Simulation summary

* Mg₈Te₇S (space group P4̄3m), ion: Mn2+: a hybrid's calculation of manganese's light (HSE06 ΔSCF on r2SCAN+U's structure, scaled to measurement) Eem(Mn²⁺) 2.37 eV
* MgBeF₄ (space group Ia3̄d): a hybrid's calculation of manganese's light (HSE06 ΔSCF on r2SCAN+U's structure, scaled to measurement) Eem(Mn²⁺) 2.38 eV
* Ca₂Ga₂O₂Se₃ (space group Pnma), ion: Mn2+: a hybrid's calculation of manganese's light (HSE06 ΔSCF on r2SCAN+U's structure, scaled to measurement) Eem(Mn²⁺) 1.641 eV
* Rb3Mg2Cl7 (space group I4/mmm): a hybrid's calculation of manganese's light (HSE06 ΔSCF on r2SCAN+U's structure, scaled to measurement) Eem(Mn²⁺) 2.158 eV